Simulation summary

Formula, Symmetry, System, Method, Remark, Result, experiment
NaGaS2, I-42d, -, r2SCAN, without LO-TO splitting, highest optical phonon frequency at Γ 375 cm^-1, -
MoSi2-type Ti2Pd, I4/mmm, -, EAM (force field), -, mean atomic volume 17.2 A^3/atom, volume 16.00 Å³/atom (diffraction)
As3 K1 Mg4, R-3m, "gap: HSE06, wavelength: 589, thickness: 500", PBE, -, calculated Kane energy at the minimum direct band gap 2.01 eV, -
Cu1 Na1 S4 Y2, C2/m, -, HSE06, -, calculated band-gap energy 0.88 eV, -
orthorhombic PtSi, Pnma, "neutral Si interstitial, 32-atom cell, Pt-rich", PBE, -, formation energy 6.02 eV, -
Cs1 In1 Se2, C2/c, -, r2SCANh, -, formation enthalpy -1.15 eV per atom, -
Al1 B1 Cu2 Se4, I-42m, -, HSE06, -, mean atomic volume 19.4 A^3/atom, -
Li1 Pd2 Y2, P4/mbm, -, "a learned potential, quasi-harmonic to first order, on a structure that the potential relaxed and DFT didn't", -, "αL (directional avg., 300 K, ML potential) 10.5 ppm/K; mean linear thermal expansion coefficient from 300 to 1000 K predicted by a machine-learning potential 10.9 ppm/K; Grüneisen parameter γ at 300 K (MLIP) 1.22; thermal pressure coefficient at 300 K from a machine-learning potential 2.23 MPa/K; a-axis CTE at 300 K (MLIP) 14.6 ppm/K; αb (300 K, MLIP) 14.6 ppm/K", -
P1 V6 Zn1, Pm-3, -, PBE, -, ρ_calc 6.43 g/cm3; decomposition energy (negative if stable) 68 meV atom⁻¹; atomisation energy per atom 4.89 eV per atom; D(EF) 1.73 per eV per atom, -
Hg2SSe, P3m1, -, PET-OMAD-S (machine-learned potential), -, lowest Γ-point phonon frequency excluding acoustic modes (imaginary reported as negative) 20.39 cm^-1, -
rock-salt SrO, -, -, PBEsol+D3(BJ), -, compression modulus 102 GPa, bulk modulus 91.2 GPa (adiabatic)
GaSb doped to 10^18.87 cm⁻³ with zinc and grown at 400 °C with the anion chemical potential a fraction 0.6 of the way from the anion-poor to the anion-rich limit, -, -, HSE (33% exact exchange) defect energies in mass action, -, log10 p (cm^-3) 18.87; log₁₀(solubility/cm⁻³) 20.28; dopant chemical potential relative to saturation -0.511 eV, -
Eu4 O5 Sr1, I4/m, -, r2SCAN, -, mean atomic volume 16.3 A^3/atom, -
B1 Na1 S4 Ta3, Pm, nonmagnetic calculation, r2SCAN, -, ρ_calc 7.03 g/cm3; atomisation energy per atom 6.01 eV per atom; D(EF) 0.25 per eV per atom, -
Co4 Ga1 Nb2 Sn1, R-3m, -, PBE, -, ρ_calc 9.03 g/cm3; decomposition energy (negative if stable) 66 meV atom⁻¹; atomisation energy per atom 5.20 eV per atom; D(EF) 0.81 per eV per atom, -
CuAu-ordered GaAlN2, P-4m2, +0.8% biaxial strain in the (001) plane, PBEsol on HSE06 bands with spin–orbit coupling, -, "300 K electron mobility, perpendicular to the plane of strain 887.9 cm2/V·s; hole mobility μh at 300 K (averaged over directions) 49.17 cm2/V·s; μp (∥ strained plane, avg., 300 K) 50.90 cm2/V·s; μh (300 K, perpendicular to the strained plane) 45.71 cm2/V·s", "Al0.5Ga0.5N (alloy, P63mc): electron mobility 33.6 cm²/(V s) (film, doped, 1.4e+18 carriers per cm³, 295 K, Hall mobility, van der Pauw Hall effect); Al0.5Ga0.5N (alloy, wurtzite, P63mc): hole mobility 2.7 cm²/(V s) (film, 2.2e+17 carriers per cm³, p-type, Mg-doped, on AlN/sapphire template)"